First-principles data

[r2SCAN+rVV10 shifted to the HSE06 gap] AgGdSrTe3 in Cmcm: theoretical absorption threshold measured from the band-gap energy = 0.35 eV, optical absorption edge at 10 μm⁻¹ (direct transitions only) = 2.50 eV, direct absorption coefficient at 589 nm = 2.9 per μm, theoretical maximum power conversion efficiency of a 0.5 μm thick solar cell from direct absorption = 19.7 %
[r2SCAN, harmonic] Al6MgO10 in Cm: softest optical mode frequency at the Γ point (r2SCAN, negative for an unstable mode) = 70 cm-1, highest optical phonon frequency at the Gamma point calculated with r2SCAN without LO/TO splitting = 923 cm-1, lowest phonon frequency at cell-doubling wave vectors from r2SCAN (negative values denote imaginary modes) = 35 cm-1, frequency of the most unstable phonon mode from r2SCAN (negative, or 0 if all modes are stable) = 0 cm-1, phonon cutoff frequency from r2SCAN = 925 cm-1, centre of gravity of the r²SCAN vibrational density of states = 488 cm-1
[r2SCAN] AlRhTm in Pnma: EFG tensor eigenvalue V_zz for Rh = 9.35 ×10²¹ V/m², η_Q(Rh) = 0.47, EFG tensor eigenvalue V_zz for Al = -1.39 ×10²¹ V/m², η_Q(Al) = 0.16, magnitude of the Al quadrupole coupling constant = 4.94 MHz, highest ν_NQR(Al) = 1.47 MHz
[r2SCAN] RhZnSr2O6 in R-3: mean atomic spin moment of rhodium including its induced spin density = 2.89 μB
[r2SCAN] Ce2Zn5Sn in Cmcm: d_NN(Zn–Zn) = 2.54 Å, Zn–Sn nearest-neighbor distance = 2.66 Å, Ce–Zn nearest-neighbor distance = 3.12 Å
[r2SCAN+rVV10] Cs2Te2 in Pbam, (021) surface: surface energy γ = 0.29 J m-2
[r2SCAN] WSrBa2O6 in P21/c: elastic stiffness constant C46 = 3.5 GPa
[r2SCAN+U] PuNiNa2O6 in P21/c: Ni spin moment magnitude (with SOC) = 1.07 μB, Pu spin moment magnitude (with SOC) = 1.21 μB, total spin magnetic moment with spin-orbit coupling = 1.98 μB per formula unit
[LC-ωPBE] MnCaSi2O6 in R-3: lowest q = 0 optical phonon frequency ν_opt (minus sign if imaginary) = 138.4 cm-1
[LDA] Al3Co4Ge in P4/mmm, under biaxial strain of -2% in the (001) plane: electronic DOS in a window of about ±0.2 eV centered on the Fermi energy = 0.622 states/eV per atom, spin polarization near the Fermi level = 2.50 %, largest on-site spin moment = 0.339 μB
[r2SCAN] Ir2Ga4In12O15 in Pnn2: b-axis electron effective mass = 0.20 m_0, m_e*[001] = 0.24 m_0, effective mass of electrons along the crystallographic a axis = 0.25 m_0
[HSE06] CsNa2MoF6 in P21/c: max abs(m) in Mo atomic spheres = 1.73 μB
[r2SCAN+U] alpha-manganese(II) sulfate: largest site-resolved magnetic moment = 4.25 μB, saturation magnetization = 0.00 T, energy gain of the FM state over the most stable alternative spin configuration = -5 meV per magnetic atom [experiment: ordered moment 4.8 μB (for Mn, 4.2 K, neutron powder diffraction)]
[DD-RSH-CAM] alpha-quartz silicon dioxide in P3221, [11-20], [0001] shear strain component = +1.2%: theoretical E_g^dir = 11.10 eV, optical transition energy (median) = 18.96 eV [experiment: unstrained SiO2 (P42/mnm): optical gap 8.75 eV (single crystal, 290 K, optical absorption threshold)]
[r2SCAN+rVV10] hexagonal BeO(10-10) deposited on orthorhombic Ca2Sn(001): work of separation per unit area = 1.07 J m-2, minimum distance across the interface d_min = 2.29 Å, interfacial dipole energy = 0.0210 eV
[r2SCAN] Ga2La3 in C2/c: La 5d PDOS per atom integrated over occupied states = 2.2, lanthanum 5d band centre (filled states only, Fermi level at zero) = -1.49 eV, La 4f PDOS per atom integrated over occupied states = 0.1, lanthanum 4f band centre (filled states only, Fermi level at zero) = -0.91 eV, Ga 4s PDOS per atom integrated over occupied states = 1.1, gallium 4s band centre (filled states only, Fermi level at zero) = -5.93 eV
[r2SCAN+rVV10 with HSE06 band edges] Imma BaAg2(112) on Pbcn Rh2S3(010) (remark: this method failed a lab check: a barrier's change between two metals on one substrate): Φ_Bn = 0.62 eV, Φ_Bp = 0.52 eV
[r2SCAN] Tb(SO4)F·H2O in P21/c: m_e*[001] = 1.4 m_0, b-axis electron effective mass = 3.3 m_0, conduction-band effective mass along the bc-plane normal = 3.8 m_0
[PBEsol+DMFT at 600 K with a fixed double counting] ordered CoGe0.5Si0.5 in P21: magnetic-ion share of the DMFT DOS at the gap edge where that share is smaller (0 if gapless or if a wide band sets the gap) = 0.00 %
[r2SCAN] ZnHf2 in I4/mmm, (101) surface, Zn termination above Hf: workfunction = 4.14 eV
[r2SCAN] Pt6CrNb in P4/mmm (remark: metallic, and in good metals electrons carry most of the heat): B/G = 2.39, longitudinal sound velocity v_L = 4.65 km s⁻¹, speed of sound (transverse waves) = 2.41 km s⁻¹, average elastic wave velocity v_m = 2.70 km s⁻¹, Debye temperature = 324 K, minimum lattice thermal conductivity = 0.86 W m⁻¹ K⁻¹
[r2SCAN+rVV10 with HSE06 band edges] orthorhombic CuTe(001) on a 6H SiC(0001)B substrate (remark: this method failed a lab check: a barrier's change between two metals on one substrate): Φ_Bn = 2.26 eV, Φ_Bp = 0.658 eV
[r2SCAN] Pd2MnV in P4/mmm: density = 9.12 g cm⁻³
[r2SCAN+rVV10] In2Mg2Te5 in C2: E_f = -0.68 eV per atom
[r2SCAN] Ni21U2B6 in Fm-3m: total magnetic moment per atom = 0.03 μB per atom
[HSE06 + spin-orbit coupling] ScAgSn in P-62m: intrinsic thermopower at 300 K with a scattering rate proportional to the density of states = -14 uV/K, intrinsic thermopower at 600 K with a scattering rate proportional to the density of states = -11 uV/K, intrinsic thermopower at 900 K with a scattering rate proportional to the density of states = 2 uV/K
[PBEsol] Pd2SmLiP2 in P-3m1: length of lattice vector a = 4.100 Å, cell parameter along the c axis = 6.593 Å, density = 7.477 g cm⁻³, mean nearest-neighbor separation = 2.533 Å, minimum distance from Pd to its nearest neighbors = 2.410 Å, maximum first-shell bond length around palladium = 2.589 Å
[a dielectric-dependent hybrid + spin-orbit coupling] KTa0.25Nb0.75O3/KNb0.75Sb0.25O3 heterojunction, (001) orientation, at the in-plane lattice constant of SrZr0.5Ti0.5O3: valence band step from KNb0.75Sb0.25O3 to KTa0.25Nb0.75O3 = 0.141 eV, theoretical band gap of KTa0.25Nb0.75O3 = 2.997 eV, theoretical band gap of KNb0.75Sb0.25O3 = 3.150 eV
[r2SCAN] strontium sulfate (SrSO4) in I41/a: avg. Bader charge (Sr) = 1.73 e, avg. Bader charge (S) = 4.10 e, avg. Bader charge (O) = -1.46 e
[r2SCAN+U] NiMg31O32 in Pm-3m: ΔE_hull = 1 meV atom⁻¹, density = 3.70 g cm⁻³
[BEEF-vdW] AgCu2 in Fd-3m, neutral Ag vacancy, 24-atom cell: electronic DOS in a window of about ±0.4 eV centered on the Fermi energy = 0.304 states/eV per atom
[r2SCAN+rVV10] Cs2ZrCl6 in Fm-3m: Cs 5p PDOS per atom integrated over occupied states = 6.0, occupied Cs 5p band center relative to the valence band maximum = -5.68 eV, Zr 4d PDOS per atom integrated over occupied states = 2.4, Cl 3p PDOS per atom integrated over occupied states = 5.5, occupied Cl 3p band center relative to the valence band maximum = -1.17 eV